Simulation summary

Within r²SCAN, SrRhZnGa (space group R3m) is found to have an EFG tensor eigenvalue V$_{zz}$ for Zn of 9.32 ×10²¹ V/m², an EFG asymmetry (Zn) of 0.00, a Zn quadrupolar coupling magnitude of 27.5 MHz, a Zn NQR frequency ν$_{NQR}$ (highest line) of 8.25 MHz, an EFG tensor eigenvalue V$_{zz}$ for Ga of 13.5 ×10²¹ V/m² and an EFG asymmetry (Ga) of 0.00.
The V$_{\mathrm{Ta}}^{0}$ defect (8-fold site) in Ta-Mo compound Ta$_{4}$Mo$_{3}$ (space group I4/mmm) (35-atom supercell, Mo-rich conditions) was studied in r²SCAN, where its defect formation energy equals 4.63 eV.
Within r2SCAN+rVV10, amorphous B55Si28H17 at 1.849 g/cm³ (remark: a learned potential made the glass) is found to have a specific heat capacity in the harmonic approximation at 100 K of 0.257 J/g·K, a specific heat capacity in the harmonic approximation at 150 K of 0.457 J/g·K, a specific heat capacity in the harmonic approximation at 200 K of 0.650 J/g·K, a specific heat capacity in the harmonic approximation at 250 K of 0.824 J/g·K, a specific heat capacity in the harmonic approximation at room temperature of 0.972 J/g·K and a specific heat capacity in the harmonic approximation at 400 K of 1.19 J/g·K.
hafnium scandium indium nitride (Hf$_{6}$ScInN$_{2}$) (space group Amm2) was studied in HSE12, where its average volume per atom equals 18.3 A^3/atom.
Within r2SCAN + SOC, electron transport in uranyl difluoride (space group R$\bar{3}$m) (remark: The electrons are so heavy that they may hop rather than move in bands, which the calculation assumes) is found to have a thermopower at room temperature for a doping level of 1e+18 cm⁻³ of -835 μV K⁻¹, a thermopower at room temperature for a doping level of 1e+19 cm⁻³ of -637 μV K⁻¹, a thermopower at room temperature for a doping level of 1e+20 cm⁻³ of -438 μV K⁻¹ and a thermopower at room temperature for a doping level of 1e+21 cm⁻³ of -238 μV K⁻¹.
Sc8SiSe4S3 (space group R-3m) was studied in r²SCAN, where its S 3p orbital occupancy per atom equals 4.8 and its S 3p-band center vs. E$_{F}$ (occupied states) equals -5.67 eV.
sodium manganese gallium oxide (Na$_{3}$MnGa$_{3}$O$_{8}$) (space group R$\bar{3}$m) was studied in HSE, where its maximum magnitude of the atomic-sphere moment μ(Mn) equals 2.71 Bohr magnetons.
Sr2UPuO6 (space group P21/c) was studied in r2SCAN+U, where its magnetic moment per atom equals 0.60 Bohr magnetons per atom.
D03 GaFe$_{3}$ (space group Fm$\bar{3}$m) was studied in SevenNet-l3i5 (machine-learned potential), where its lowest Γ-point phonon frequency excluding acoustic modes (imaginary reported as negative) equals 143.2 cm-1.
Within r2SCAN+U, manganic phosphate (space group P$\bar{1}$) is found to have a heat of formation of -2.30 eV atom⁻¹.
P-type transport in Zr$_{4}$O$_{5}$N$_{2}$ (space group I4cm) was studied in HSE06 + SOC, where its maximum PF/τ at room temperature equals 16 ×10¹⁰ W/(m K² s), its maximum PF/τ at 600 K equals 26 ×10¹⁰ W/(m K² s) and its maximum PF/τ at 900 K equals 28 ×10¹⁰ W/(m K² s).
pyrochlore yttrium digermanate (temperature: 300) was studied in Boltzmann equation in the hybrid HSE06, where its average lattice thermal conductivity at room temperature from the Boltzmann transport equation (HSE06) equals 6.33 W/(m·K), its lattice thermal conductivity along the least conductive direction at room temperature (BTE, HSE06) equals 6.33 W/(m·K), its max-to-min anisotropy ratio of the phonon thermal conductivity at room temperature from HSE06 BTE calculations equals 1.00, its phonon ⟨Γ/ω⟩ at room temperature (HSE06, BTE) equals 2.48 % and its HSE06 BTE fraction of phonon thermal conductivity arising from intermode tunneling at room temperature equals 9.66 %.
monoclinic Cu$_{2}$SiS$_{3}$ (uniaxially strained by +1.2% along [001]) was studied in r²SCAN, where its unit-cell parameter a equals 6.313 angstrom, its b-axis length equals 11.05 angstrom, its c-axis lattice parameter equals 6.364 angstrom, its mass density equals 3.973 g/cm³, its mean NN distance equals 2.179 angstrom and its shortest S nearest-neighbour distance equals 2.099 angstrom. In experiments on Cu2SiS3 (low-temperature form, Cc), a = 5.29, c = 10.156 Å (298 K, on the paper's own axes). In experiments on unstrained Cu2SiS3 (low-temperature, Cc), the density is 3.63 g/cm³.
Within r2SCAN+rVV10 with HSE06 band edges, the Sn$_{\mathrm{Cd}}$ defect in Sn$_{2}$Cd$_{2}$AsP$_{3}$ (space group C2) (Δμ at the growth limit of lowest defect ΔH$_{f}$) (remark: further charges may be stable) is found to have a formation energy at the VBM for charge state +2 of -0.59 eV, a formation energy at the VBM for charge state +1 of 0.35 eV and a formation energy at the VBM for charge state 0 of 1.32 eV.
Within r²SCAN, Cr5SnSe8 (space group Cm) is found to have a mean phonon frequency ⟨ω⟩ for Cr atoms of 207 cm-1, a mean phonon frequency ⟨ω⟩ for Sn atoms of 49 cm-1 and a mean phonon frequency ⟨ω⟩ for Se atoms of 146 cm-1.
Within rVV10, β-tin(II) sulfide is found to have an average volume per atom of 25.4 A^3/atom. In the lab, SnS (Pnma) shows a volume of 24.31 Å³/atom (diffraction).
InZrTe (space group P4/nmm) was studied in AM05 (remark: doubtful: it includes the strain energy of another functional's geometry), where its heat of formation equals -0.32 eV atom⁻¹.
Within r²SCAN, Pd3Ag5 (space group Cmmm) is found to have a mean atoms-in-molecules (AIM) charge on Pd of -0.17 e and a mean atoms-in-molecules (AIM) charge on Ag of 0.10 e.
Within r2SCAN+rVV10, GdFe(CN)6·4H2O (space group Cmcm) is found to have a valence-band effective DOS at room temperature of 1.6e+20 per cm³, a splitting between the top valence band and the next same-spin band of 0.00 eV and an energy separation between the spin-up and spin-down valence-band maxima of 0.57 eV.
The Os$_{\mathrm{Fe}}$ defect in Mg-Hf-Fe compound MgHfFe$_{4}$ (space group F$\bar{4}$3m) (sublattice concentration 1/16) was studied in PBEsol+DMFT, where its largest paramagnetic-state d-shell local moment at long times equals 1.038 Bohr magnetons and its largest instantaneous d-electron local moment equals 2.010 Bohr magnetons.
Within r²SCAN, CaLa2Ag (space group Immm) is found to have an interband ε$_{2}$ at 0.5 eV of 71, an interband ε$_{2}$ at 0.75 eV of 57, an interband ε$_{2}$ at 1 eV of 49, an interband ε$_{2}$ at 1.25 eV of 35, an interband ε$_{2}$ at 1.5 eV of 27 and an interband ε$_{2}$ at 2 eV of 17.
Within r²SCAN, the V-Ru-Ir compound V$_{2}$Ru$_{3}$Ir$_{3}$ (space group P$\bar{6}$m2) is found to have a mean atoms-in-molecules (AIM) charge on V of 1.27 e, a mean atoms-in-molecules (AIM) charge on Ru of -0.20 e and a mean atoms-in-molecules (AIM) charge on Ir of -0.65 e.
W$_{4}$V$_{4}$Ti$_{3}$ScB$_{8}$C$_{4}$ (space group Amm2) was studied in GGA-PBEsol, where its heat of formation equals -0.74 eV atom⁻¹.
Within the study of adsorption in HSE06 (starting from r2SCAN's structures), the (102) surface of Zr2AlSi3 (space group Amm2) is found to have a DFT-HSE06 adsorption energy of atomic hydrogen of -1.07 eV.
Within r²SCAN, strontium titanium germanide (SrTiGe$_{3}$) (space group P6$_{3}$/mmc) is found to have an optical dielectric constant (real part, 633 nm) of 5.6 and an imaginary dielectric function ε$_{2}$(633 nm) of 16.
YbPuRu2 (space group R-3m) was studied in r²SCAN, where its magnetic moment per atom equals 0.80 Bohr magnetons per atom.
the C$_{49}$-TiSi$_{2}$–N-terminated diamond(110) interface was studied in r2SCAN with HSE06 band edges (remark: this method failed its lab check), where its n-type SBH equals 2.94 eV and its p-type SBH equals 2.36 eV.
scandium cobalt silicide (Sc$_{2}$Co$_{2}$Si) (space group C2/c) was studied in r²SCAN, where its elastic stiffness constant C$_{46}$ equals 6.6 GPa.
Rh4Sn3P (space group Pm) was studied in r²SCAN, where its bulk modulus equals 137 GPa.
P$\bar{3}$m1 PtTe$_{2}$(0001) on P2$_{1}$/c HfO$_{2}$(10$\bar{1}$) was studied in r2SCAN+rVV10 with HSE06 band edges (remark: this method failed a lab check: a barrier's change between two metals on one substrate), where its n-type SBH equals 2.86 eV and its p-type SBH equals 2.81 eV.
The Ag$_{\mathrm{Zn}}$ defect in kesterite SnZnAg$_{2}$Te$_{4}$ was studied in r2SCAN+rVV10 with HSE06 band edges, where its (0/-) thermodynamic transition level above the valence band edge equals 0.09 eV and its (0/-) thermodynamic transition level below the conduction band edge equals 0.79 eV.
Within r2SCAN+rVV10, strontium calcium uranium arsenide (Sr$_{2}$CaUAs$_{4}$) (space group P2/m) is found to have a U 6d orbital occupancy per atom of 2.9, a U 5f orbital occupancy per atom of 2.8, a U 5f-band center vs. E$_{F}$ (occupied states) of -0.79 eV, an As 4s orbital occupancy per atom of 1.6, an As 4s-band center vs. E$_{F}$ (occupied states) of -9.48 eV and an As 4p orbital occupancy per atom of 4.2.